DFT results

Q: What does r2SCAN+rVV10 give for C<sub>8</sub>H<sub>18</sub>F<sub>6</sub>O<sub>6</sub>P<sub>2</sub>S<sub>2</sub> in R-3m, rhombohedral?
A: The formation enthalpy is -0.8 eV per atom.

Q: What does PBEsol give for LaRhGa in P-62m?
A: The DOS within ~0.2 eV of E<sub>F</sub> is 0.841 states/eV per atom.

Task: estimate the HSE06 result for F on Se's site in BiAl2Se4 in P4/nnc.
Answer: E(+/-) - E<sub>VBM</sub> 2.05 eV and E<sub>CBM</sub> - E(+/-) 0.97 eV

Q: What does r2SCAN give for Pt6AgIn8 in R-3?
A: The second-order elastic constant C<sub>11</sub> is 171 GPa, the second-order elastic constant C<sub>12</sub> is 101 GPa, the second-order elastic constant C<sub>13</sub> is 92.0 GPa, the second-order elastic constant C<sub>33</sub> is 212 GPa, the second-order elastic constant C<sub>44</sub> is 44.9 GPa and the second-order elastic constant C<sub>14</sub> is -0.3 GPa.

Q: What does r2SCAN+rVV10 give for V<sub>Ca</sub> (q = 0) in Bi<sub>2</sub>Ca<sub>4</sub>O in I4/mmm, tetragonal (site 4c at 0 0.5 0, Ca-rich)?
A: The formation energy is 3.2 eV.

Q: What does MACE-MPA-0 (machine-learned potential) give for hcp zinc metal (started as Cmcm)?
A: The mean atomic volume is 15 Å³/atom.
In the lab, it shows a volume of 15.21 Å³/atom (diffraction).

Task: estimate the r2SCAN result for Y7AsP5 in Cmcm.
Answer: V<sub>zz</sub>(As) 7.68 ×10²¹ V/m², As-site field-gradient asymmetry parameter 0.59, absolute value of the nuclear quadrupole coupling constant of arsenic 57.8 MHz and highest NQR transition frequency for As 30.5 MHz

Task: estimate the r2SCAN+rVV10 result for TlRbFr<sub>2</sub>Br<sub>6</sub> in Fm-3m, cubic.
Answer: energy offset between the first and second valence bands 0.00 eV